Tl2MnTe2 [R-3m] by HSE06+D3 -> calculated band gap 0.00 eV
Ta2WMoN4 [P3m1], at 8 GPa by HSE06 hybrid DFT -> density of states within about 0.2 eV of the Fermi level 0.235 states/eV per atom
SbHBrCl6 [#1] by r2SCAN+rVV10 -> formation energy -0.64 eV/atom
PtTiSi [#216] by r2SCAN meta-GGA -> formation energy -1.06 eV/atom
Li2AgNiF6 [P1] by r2SCAN+U -> field gradient Vzz (Ag) -18.5 ×10²¹ V/m², field gradient's asymmetry (Ag) 0.17, field gradient Vzz (Ni) -2.10 ×10²¹ V/m², field gradient's asymmetry (Ni) 0.20, quadrupole coupling size (Ni) 8.24 MHz, highest NQR line (Ni) 4.15 MHz
Zn6MgTe7 [#160] by r2SCAN+D3(BJ) (remark: doubtful: it includes the strain energy of another functional's geometry) -> formation energy -0.59 eV/atom
V2ZnO6 [#2] by r2SCAN meta-GGA -> rms displacement at 298 K (O, a) 0.092 Å, rms displacement at 298 K (O, b) 0.089 Å, rms displacement at 298 K (O, c) 0.089 Å
Li2GeV2O8 [#81] by r2SCAN meta-GGA -> magnetic moment 0.00 μB/atom
Ga6Cu6La [#71] by r2SCAN meta-GGA -> formation energy -0.28 eV/atom
K3P [#194] by r2SCAN+rVV10 -> bulk over shear modulus 2.02, longitudinal sound speed 3.93 km/s, transverse sound speed 2.14 km/s, mean sound speed 2.39 km/s, Debye temperature 219 K, minimum lattice thermal conductivity 0.43 W/(m K)
SnPb4S5 [#12], neutral native sulfur interstitial, 30-atom cell by HISS -> calculated widest gap near the Fermi level 1.129 eV, calculated gap between filled and empty levels 1.129 eV [measured: undoped Pb0.8Sn0.2S (alloy, Pnma): band gap = 1.22 eV (295 K, diffuse reflectance)]
CuCsO [#142], temperature: 300 by Boltzmann equation in PET-MAD, on a structure that the potential relaxed and DFT didn't -> mean lattice thermal conductivity at 300 K by the Boltzmann equation in a learned potential 0.61 W/(m K), lattice thermal conductivity in its best direction at 300 K by the Boltzmann equation in a learned potential 0.75 W/(m K), lattice thermal conductivity in its worst direction at 300 K by the Boltzmann equation in a learned potential 0.54 W/(m K), ratio of the best direction's lattice thermal conductivity to the worst's at 300 K by the Boltzmann equation in a learned potential 1.37, mean lattice thermal conductivity with one isotope of each element at 300 K by the Boltzmann equation in a learned potential 0.61 W/(m K), mean width of the phonons, as a share of their frequency, at 300 K by the Boltzmann equation in a learned potential 5.77 %
Sn3GaPd4La2 [#115] by r2SCAN meta-GGA -> wavelength (dip in reflectance) 420 nm, reflectance (dip in reflectance) 31 %
SnOHCl [#12] by r2SCAN+rVV10 -> electron effective mass 0.42 m_e
ZnGdCsO3 [#63] by r2SCAN meta-GGA -> formation energy -2.40 eV/atom
cubic TiC(100)/orthorhombic Mg2SiO4(100) interface by r2SCAN+rVV10 (remark: this method failed a lab check: work of separation) -> work of separation 1.15 J/m²